compound	symmetry	case	theory	remark	result	experiment
La5YN6	C2/m, no. 12	-	r2SCAN with spin–orbit coupling	The undoped crystal's own electrons and holes change the coefficient by 10 μV/K or more up to 10¹⁸ per cm³ at 300 K, up to 10²⁰ at 600 K and up to 10²⁰ at 900 K, and the second set's often at heavier doping and lower temperature too. Those values, of which some even have their sign reversed, hang on the gap, and on giving electrons and holes the same relaxation time. r2SCAN usually makes a gap too narrow. HSE06 gives these bands a gap of 0.74 eV	Seebeck coefficient at zero doping and 300 K with 1/τ(E) ∝ DOS(E) -337 μV K⁻¹; Seebeck coefficient at zero doping and 600 K with 1/τ(E) ∝ DOS(E) -242 μV K⁻¹; Seebeck coefficient at zero doping and 900 K with 1/τ(E) ∝ DOS(E) -194 μV K⁻¹	-
FrVS3	P-1, no. 2	-	r2SCAN+rVV10	-	energy above the hull (EAH) 13 meV per atom; mass density 4.40 g/cc; SOC-corrected formation energy -1.162 eV/atom	-
K5NaF6	C2/m, no. 12	-	hybrid DFT (HSE06)	-	calculated E_gap 8.2 eV	-
CaIn2Sb2	P6_3/mmc, no. 194	-	r2SCAN+rVV10	-	orbital-resolved DOS at EF for Ca 3d (eV⁻¹ per Ca atom) 0.009; orbital-resolved DOS at EF for In 5s (eV⁻¹ per In atom) 0.026; orbital-resolved DOS at EF for In 5p (eV⁻¹ per In atom) 0.007; orbital-resolved DOS at EF for Sb 5s (eV⁻¹ per Sb atom) 0.003; orbital-resolved DOS at EF for Sb 5p (eV⁻¹ per Sb atom) 0.028	-
Mg3CoRh2Sn3	P-62m, no. 189	-	DFT (r2SCAN)	-	plasma energy 3.95 eV; root mean square (RMS) electron velocity on the Fermi surface 4.86 ×10⁵ m/s; electrical resistivity times electron MFP 17.6 ×10⁻¹⁶ Ω m²; ωp,min 3.88 eV; largest principal plasma frequency 4.07 eV; best-axis ρλ 15.8 ×10⁻¹⁶ Ω m²	-
beta-trisilicon tetranitride	-	pair made of a germanium-on-silicon substitution and oxygen at an interstitial site	hybrid DFT (HSE06)	-	binding energy of the complex for EF at the VBM (positive = bound) -0.07 eV; binding energy of the complex for neutral defects (positive = bound) 0.01 eV	-
Sr2Pd6AlSi	C2/m, no. 12	-	DFT (r2SCAN)	-	formation energy -0.7 eV/atom	-
trigonal SiO2(01-11) grown on La2SiO5(010)	-	-	r2SCAN+rVV10	-	minimum distance across the interface d_min 1.67 angstrom	-
tantalum(III) chloride (TaCl3)	C2/m, no. 12	-	DFT (r2SCAN)	-	volume per atom 24 A^3/atom	TaCl3 (Fd-3m): volume 41.17 Å³/atom (diffraction)
C4H10N8NiS2	C2/c, no. 15	-	r2SCAN+rVV10	-	shear modulus μ 11.9 GPa; elastic modulus (E) 31.0 GPa; Poisson ratio (ν) 0.30; mass density 2.05 g/cc; hydrostatic bulk modulus 22.3 GPa; universal anisotropy factor AU 4.0	-
C20H16Br2CuN8O8	P-1, no. 2	-	r2SCAN+rVV10	-	energy above the hull (EAH) 239 meV per atom; cohesive energy 5.03 eV/atom; mass density 2.12 g/cc	-
Nb6RhZn	I4/mmm, no. 139	-	DFT (r2SCAN)	-	volume per atom 17 A^3/atom	-